First-principles data

FePt12Ga3 intermetallic (space group P4/mmm, No. 123) / r2SCAN / iron 3d density of states at the Fermi energy per eV per iron atom 0.17 / platinum 5d density of states at the Fermi energy per eV per platinum atom 0.74 / gallium 4s density of states at the Fermi energy per eV per gallium atom 0.047 / gallium 4p density of states at the Fermi energy per eV per gallium atom 0.085
ZnPb3Se2Te2 (space group R3m) / r2SCAN / heat of formation -0.5 eV/atom
SrLaAg2Ge2 (space group P-3m1) / SevenNet-l3i5 (machine-learned potential) / single-crystal elastic constant C44 24.40 GPa / νH 0.290 / isotropic aggregate VP 3.653 km/s / speed of sound (shear waves, polycrystal) 1.987 km/s / Debye temperature from elastic constants 224.8 K
bismuth molybdenum oxide Bi6MoO12 (space group R-3, No. 148) / r2SCAN / basal-plane hole effective mass 0.87 m_e / mh* (∥ c) 3.4 m_e
wurtzite aluminum nitride, O_N-N_i associate / HSE06 (remark: O_N–N_i(+2) is lower with its parts further apart; the host may rearrange around O_N–N_i(+2)) / magnetic moment (q = +2) 0 Bohr magnetons
clinopyroxene ZnCaGe2O6 (space group C2/c, No. 15), Li_Ca, in the growth that favours it most / r²SCAN with HSE06 band edges (remark: further charges may be stable) / defect formation enthalpy with the Fermi energy at midgap 0.96 eV
ferric arsenate (space group P-1, No. 2), V_O^{×}, site 2i at 0.26 0.29 0.48, O-rich / r²SCAN+U / variation of the total magnetic moment 0.0 Bohr magnetons
Sc4CoNi2Au intermetallic (space group R-3m, No. 166) / r²SCAN + SOC / MAE density 0.21 MJ/m³ / E_MCA 0.18 meV per magnetic atom
Cu3AsS4 (space group P-43m, No. 215) / PBEsol+D3 / average volume per atom 18 Å³/atom [measured: Cu3AsS4 (Pmn21): volume = 18.27 Å³/atom (diffraction)]
nickel disilicide (space group Cmce, No. 64) / r2SCAN / rms atomic displacement of nickel per Cartesian direction at 0 K 0.040 angstrom / rms atomic displacement of silicon per Cartesian direction at 0 K 0.048 angstrom
barium gold indium sulfide BaAu2InS4 (space group I222, No. 23) / r²SCAN+rVV10 / heat of formation -0.9 eV/atom
monolayer BiOI on NbSe2 / r²SCAN+rVV10 with HSE06 band edges (remark: this method failed a lab check: a barrier's change between two contacts, against spectra) / EF − Ev at the interface 1.178 eV